| formula | cell volume V [Å³], lab-measured |
|---|---|
| NaPrP2S6 (P21/c, Z = 4, 298 K, diffraction) | 890.8 |
| CaCO3 (calcite, R-3c, hexagonal axes, 30 atoms per cell, powder XRD Rietveld) | 368.3 |
| SrCuSb (P63/mmc, Z = 2, single crystal, single-crystal X-ray photographs) | 155.9 |
| ZrSiO4 (zircon, I41/amd, 24 atoms per cell, natural, 1.2 wt% HfO2) | 260.8 |
| In (tetragonal, I4/mmm, 2 atoms per cell, 299 K) | 52.3 |
| CdI2 (CdI2 type (C6), P-3m1, Z = 1) | 107.8 |
| Ge (cubic, Fd-3m, 8 atoms per cell) | 181.1 |
| YClH2 (R-3m, hexagonal axes, 24 atoms per cell) | 350.2 |
| (S8)3AsI3 (R3m, hexagonal axes, Z = 3, single crystal) | 2370 |
| EuZnB5O10 (P21/c, Z = 4, 293 K, diffraction) | 614.7 |
| Sr3Sn5 (Cmcm, 32 atoms per cell) | 988.9 |
| KZnF3 (Pm-3m, 5 atoms per cell) | 66.43 |
| GdCo2 (Fd-3m, Z = 8) | 381.1 |
| HoMg (Pm-3m, Z = 1) | 52.95 |
| InP (zinc blende, F-43m, 8 atoms per cell, powder XRD) | 201.2 |
| K2SeBr6 (Fm-3m, 36 atoms per cell, diffraction) | 1113 |